Computed values

| Formula | Symmetry | experiment | Functional | Remark | Result |
|---|---|---|---|---|---|
| Cr2O2ClF | Pmm2 | - | HSE06 | - | calculated minimum direct energy gap 3.72 eV |
| ErBiW2O9 | Pnma | - | HSE06, corrected for spin-orbit coupling | 4f levels left out | calculated minimum direct energy gap 4.32 eV |
| RbMnAuS2 | Cmme | - | HSE06 | - | calculated minimum direct energy gap 2.44 eV; calculated energy gap including spin-orbit interaction 2.21 eV |
| Cu5Al3F24 | P2/m | - | r2SCAN+U | - | calculated minimum direct energy gap 1.94 eV |
| CsRhH4 | C2/c | - | r2SCAN | - | calculated minimum direct energy gap 1.30 eV |
| BiRhO3 | R3c | BiRhO3 (Pnma): band gap 1.3 eV (powder, diffuse reflectance) | HSE06 | - | calculated minimum direct energy gap 2.36 eV; calculated energy gap including spin-orbit interaction 1.83 eV; calculated direct gap Eg,dir with spin-orbit coupling included 2.33 eV |
| SiH2Cl6 | C2/c | - | r2SCAN+rVV10 | - | calculated minimum direct energy gap 6.15 eV |
| Y2TeO6 | P321 | - | HSE06 | - | calculated minimum direct energy gap 5.32 eV; calculated energy gap including spin-orbit interaction 5.20 eV; calculated direct gap Eg,dir with spin-orbit coupling included 5.32 eV |
| Cs3VO3Se | P21/m | - | HSE06 | - | calculated minimum direct energy gap 3.99 eV; calculated energy gap including spin-orbit interaction 3.96 eV |
| ThTa2O7 | C2/m | - | HSE06 | - | calculated minimum direct energy gap 4.27 eV; calculated energy gap including spin-orbit interaction 4.26 eV; calculated direct gap Eg,dir with spin-orbit coupling included 4.26 eV |
| Bi4CuSnIr7Te3Se8 | R3 | - | r2SCAN | - | calculated minimum direct energy gap 0.62 eV |
| PbTcF6 | C2/m | - | HSE06 | - | calculated minimum direct energy gap 4.38 eV |